First-principles data

Crystal; Space group; Case; Functional; Remark; Result; expt.
rock-salt CTa; Fm-3m; point defect Bi_{Ta}, substitution level 1/27; BLYP; doubtful: it includes the strain energy of another functional's geometry; ΔE_sub 7.37 eV; -
CaO₄Yb₂; Pnma; -; r²SCAN; -; "shear modulus 71.1 GPa; Young's modulus (Y) 178 GPa; Poisson ratio 0.25; calculated density 8.08 g/cc; bulk modulus 115 GPa; universal elastic anisotropy index 0.31"; density = 7.97 g/cm³ (CaFe2O4 type, X-ray density, X-ray diffraction)
Ca₇N₉NbSi₂; P2₁/m; -; r²SCAN; -; stiffness coefficient c46 5.7 GPa; -
CeCu2In; Fm-3m; -; r²SCAN; -; "Ce 5d PDOS per atom integrated over occupied states 2.8; centre of gravity of the occupied Ce 5d states with respect to the Fermi energy -2.24 eV; Ce 4f PDOS per atom integrated over occupied states 1.1; centre of gravity of the occupied Ce 4f states with respect to the Fermi energy -0.33 eV; Cu 3d PDOS per atom integrated over occupied states 9.7; centre of gravity of the occupied Cu 3d states with respect to the Fermi energy -2.89 eV"; -
N₆Sc₂Zr₃; C2/m; neutral point defect Va_{N}; r²SCAN; -; change in net magnetic moment per vacancy 0.00 μ_B; -
IrRh₅Zr₆; Immm; -; r²SCAN; -; "interband part of Im ε(ω) at a photon energy of 3 eV 11; interband part of Im ε(ω) at a photon energy of 5 eV 12"; -
rutile TiO2; P42/mnm; -; MS2; doubtful: it includes the strain energy of another functional's geometry; heat of formation -3.25 eV atom⁻¹; formation enthalpy = -943.9 kJ/mol, or -3.261 eV/atom (298 K, CODATA review of thermochemical data)
CrN₂Ra; Cmce; -; r²SCAN; -; magnetization M 0.00 μB/atom; -
Ca₅Ir₃O₁₂; P-62m; neutral point defect Va_{Ca}, 3f position, fractional coordinates 0.28, 0, 0, Ca-rich chemical potential; r²SCAN; -; "unrelaxed defect formation energy 7.59 eV; change in net magnetisation 0.2 μ_B"; -
Pa-3 PdAs2(111) on Fm-3m SrF2(111); -; -; r2SCAN+rVV10; -; "shortest film–substrate distance 2.33 angstrom; interfacial dipole 1.09 eV"; -
B3 OZn; -; -; GGA-PBEsol; -; "a-axis lattice constant 4.550 angstrom; calculated density 5.737 g/cc; mean distance to the closest neighbouring atom 1.970 angstrom"; "a = 4.47 Å (zinc-blende); OZn (hexagonal, P63mc): density = 5.66 g/cm³"
rhombohedral Al4C3; R-3m; -; GGA-PBEsol; -; B0 166 GPa; bulk modulus = 233 GPa
CNO₂Y₄; I4/mmm; neutral point defect N_{C}, 32-atom supercell; GGA-PBEsol; -; density of electronic states g(E) within roughly 0.4 eV on either side of the Fermi level 0.214 states/eV per atom; -
La₂O₆SnSr; R-3; -; r²SCAN; -; "one-dimensional r.m.s. amplitude of vibration of strontium atoms at 0 K 0.038 angstrom; one-dimensional r.m.s. amplitude of vibration of lanthanum atoms at 0 K 0.035 angstrom; one-dimensional r.m.s. amplitude of vibration of tin atoms at 0 K 0.031 angstrom; one-dimensional r.m.s. amplitude of vibration of oxygen atoms at 0 K 0.062 angstrom"; -
BiRh₂Y; P4/mmm; -; r²SCAN; -; "magnitude of the Rh spin magnetic moment with spin-orbit coupling 0.19 μ_B; net spin magnetisation including spin-orbit coupling 0.36 μB per formula unit"; -
D0a Cu₃Ti; -; -; r²SCAN; -; "stiffness coefficient c11 292 GPa; stiffness coefficient c12 99.4 GPa; stiffness coefficient c13 81.9 GPa; stiffness coefficient c22 228 GPa; stiffness coefficient c23 147 GPa; stiffness coefficient c33 255 GPa"; -
Co₄PdRh; F-43m; -; r²SCAN; -; "shear modulus 82.5 GPa; Young's modulus (Y) 219 GPa; Poisson ratio 0.33; calculated density 10.1 g/cc; bulk modulus 209 GPa; universal elastic anisotropy index 0.07"; -
Ni₈ScTi₂Zn₄Zr; I4/mmm; -; GGA-PBEsol; -; heat of formation -0.42 eV atom⁻¹; -
Ba₂Fe₂O₅; P4/mmm; -; PBEsol+DMFT; not the ground state; calculated electronic band gap 1.63 eV; -
Pd₃Se₂; Cmcm; -; r²SCAN; -; volume per atom 17.2 Å³/atom; -
Dy₀.₈Zr₀.₂O₁.₆ gate dielectric on 4H-SiC; -; -; r²SCAN; a learned potential made the glass; "dielectric film density 7.781 g/cc; ε∞ of the gate dielectric 4.017"; -
AlGd₃S₇Zn; P6₃; at T = 300 K; r²SCAN; -; "median mean free path Λ of thermal energy carriers 26 nm; median vg (heat carriers) 2.0 km s⁻¹; κ-weighted median phonon relaxation time 12 ps"; -
Ag₃AmF₇; Cm; -; r²SCAN; -; "width of the fully spin-polarized energy window below the VBM 0.10 eV; spin splitting between the conduction band edges 1.91 eV"; -
cubic zirconium dodecaboride (110)/monoclinic barium orthotitanate (10-1) interface; -; -; r2SCAN+rVV10; -; "shortest film–substrate distance 1.47 angstrom; interfacial dipole 2.95 eV"; -